DFT results

- scheelite-type potassium periodate: r²SCAN mean Bader basin volume (K) 19.4 Å³, mean Bader basin volume (I) 11.8 Å³, mean Bader basin volume (O) 17.9 Å³
- tetragonal Hf₃Se₂ (I4/mmm, #139): rVV10 lowest optical phonon at the zone centre (negative if imaginary) 70.05 cm⁻¹
- tetragonal CrNiIr₂ (I4/mmm, #139): r²SCAN interband ε2 (0.5 eV) 114, interband ε2 (0.75 eV) 65, interband ε2 (1 eV) 56, interband ε2 (1.25 eV) 49, interband ε2 (1.5 eV) 44, interband ε2 (2 eV) 32
- tetragonal La₂NTeF (I-4m2, #119): r²SCAN energy above hull 79 meV/atom, cohesive energy 5.73 eV/atom, density 6.37 g/cm³, formation energy with spin-orbit coupling -2.569 eV/atom
- NbW2S5Te (Cm), -0.5% biaxial strain in the (010) plane: rev-vdW-DF2 volume 19.5 Å³/atom
- CaMg3Si2 (Pn-3m): HSE06 formation energy -0.19 eV/atom
- tetragonal CaMgAg₂ (P4/mmm, #123): r²SCAN field gradient Vzz (Ca) -0.86 ×10²¹ V/m², field gradient's asymmetry (Ca) 0.00, quadrupole coupling size (Ca) 0.851 MHz, highest NQR line (Ca) 0.182 MHz, field gradient Vzz (Mg) 0.36 ×10²¹ V/m², field gradient's asymmetry (Mg) 0.00
- orthorhombic BiSbSe3 (Pnma), Tb on Bi's site, in the growth that favours it most: r²SCAN+rVV10 with HSE06 band edges formation energy with Fermi level at valence band top (charge +2) -0.55 eV, formation energy with Fermi level at valence band top (charge +1) 0.26 eV, formation energy with Fermi level at valence band top (charge 0) 0.24 eV, formation energy with Fermi level at valence band top (charge -1) 1.88 eV, formation energy with Fermi level at valence band top (charge -2) 3.05 eV
- Sr2ZnBi2 (Ibam): HSE06 theoretical least direct gap 0.74 eV, theoretical band gap with spin-orbit coupling 0.00 eV
- hexagonal Zr₆CoAu₂ (P-62m, #189): r²SCAN volume 20.2 Å³/atom
- CsCl-type thallium iodide (Pm-3m, #221): r²SCAN + SOC valence spin splitting 0.00 meV, valence spin splitting coefficient α 0.00 eV Å, conduction split off energy 1.08 eV, conduction spin splitting 0.00 meV, conduction spin splitting coefficient α 0.00 eV Å
- hexagonal AlBr₂I (P6₃/mmc, #194): HSE06 theoretical band gap 0.00 eV
- K6Be8O11 (P-1): r²SCAN electron density of states mass 0.56 m_e, effective density of conduction states at 300 K 1.1e+19 per cm³, distance to the next conduction band 1.51 eV, hole mass 14 m_e, hole density of states mass 12 m_e, effective density of valence states at 300 K 1.1e+21 per cm³
- InAlP (50% In)/In₀.₁₈₇₅Ga₀.₈₁₂₅As₀.₈₇₅P₀.₁₂₅ heterostructure (substrate: In₀.₁₈₇₅Al₀.₈₁₂₅As(001)): HSE06 + SOC hole barrier from the first layer into the second -0.689 eV, theoretical first layer's gap 2.063 eV, theoretical second layer's gap 1.051 eV
- hexagonal SiSn (P6₃mc, #186), at 4 GPa: PBEsol lowest optical phonon at the zone centre (negative if imaginary) 35.55 cm⁻¹
- Ni₃Se₂(01-12) [R32] on a BaAgP(10-10) [P6₃/mmc] substrate: r²SCAN+rVV10 (remark: this method failed a lab check: work of separation) work of separation 1.41 J/m²
- Ba3(BO3)P (P63/mmc), (11-24) surface, ending in O over Ba, from the bulk band edges: HSE06 (remark: The ionisation energy lies outside the usual range, so it may be wrong) surface ionization energy 1.94 eV
- monoclinic VMoMn₄ (C2, #5): r²SCAN bulk modulus 96 GPa
- hexagonal Sc₃AgAl₃Ge₂ (P-62m, #189), (10-10) slab, 5.8 Å film: r²SCAN+D3(BJ) work function 3.38 eV
- pyrochlore scandium pyrogermanate: r²SCAN energy above hull 0.0 meV/atom, cohesive energy 6.02 eV/atom, density 5.20 g/cm³
- Cs2RbSb2Cl9 (P-3m1): r²SCAN+rVV10 quadrupole coupling size (Rb) 0.298 MHz, highest NQR line (Rb) 0.149 MHz, field gradient Vzz (Sb) -4.89 ×10²¹ V/m², field gradient's asymmetry (Sb) 0.00, quadrupole coupling size (Sb) 64.2 MHz, highest NQR line (Sb) 19.3 MHz
- monoclinic Pd₂AuCu₂ (C2/m, #12), (001) slab, 12.9 Å film: r²SCAN work function 4.57 eV
- Ca2Mo3O8 (P63mc): r²SCAN+U highest phonon frequency 665 cm-1, highest longitudinal phonon frequency at gamma 665 cm-1, mean phonon frequency 356 cm-1, Debye temperature of the mean phonon frequency 683 K, widest phonon gap 25 cm-1, zero point energy 66.2 meV/atom
- trigonal BaMg₅As₄ (P-3m1, #164), Cr(Mg) defect, site 2d at 1/3 2/3 0.21, in the growth that favours it most: r²SCAN with HSE06 band edges formation energy with Fermi level in mid gap 0.86 eV
- tetragonal Cu₃PS₄ (copper thiophosphate) (I-42m, #121): r²SCAN rms displacement at 298 K (Cu, c) 0.116 Å, rms displacement at 298 K (Cu, perpendicular to c) 0.120 Å, rms displacement at 298 K (P, c) 0.079 Å, rms displacement at 298 K (P, perpendicular to c) 0.080 Å, rms displacement at 298 K (S, c) 0.091 Å, rms displacement at 298 K (S, perpendicular to c) 0.090 Å
- monoclinic MgZn₃O₄ (Cm, #8): HSE06@PBE theoretical band gap 3.13 eV [lab value: MgZn3O4 (alloy, P63mc): band gap 3.83 eV (film, optical absorption)]
- hexagonal Zr₄InN₃ (P6₃/mmc, #194), V(Zr)⁰ defect (3-fold site), 48-atom cell: BEEF-vdW density of states within about 0.4 eV of the Fermi level 0.337 states/eV per atom
- orthorhombic Y₈P₄TeSe₃ (Imm2, #44), at 2 GPa: r²SCAN longest distance from P to its first shell of neighbours 2.780 Å, change in volume -2.270 %
- Cd(0001)/TaN-terminated tungsten carbide-structured TaN(10−11): r²SCAN+rVV10 work of separation 1.46 J/m², work of adhesion (at most twice the metal's surface energy) 0.919 J/m², contact angle 0 degrees, spacing 2.53 Å
- tetragonal Ga₂GeSe (I-42d, #122): r²SCAN largest Pockels coefficient 4.84 pm/V, largest n3r 208 pm/V, largest n3r over the permittivity along the field 13.0 pm/V
- Sr2RhPd3In4 (P-4m2): r²SCAN field gradient Vzz (Sr) -0.92 ×10²¹ V/m², field gradient's asymmetry (Sr) 0.77, quadrupole coupling size (Sr) 6.76 MHz, highest NQR line (Sr) 1.07 MHz, field gradient Vzz (Rh) 0.41 ×10²¹ V/m², field gradient's asymmetry (Rh) 0.00
- cubic BaAu₄Sn₁₂ (Im-3, #204): r²SCAN density 8.64 g/cm³, energy above competing phases -6 meV/atom, cohesive energy 3.46 eV/atom, states at Fermi level 0.33 per eV per atom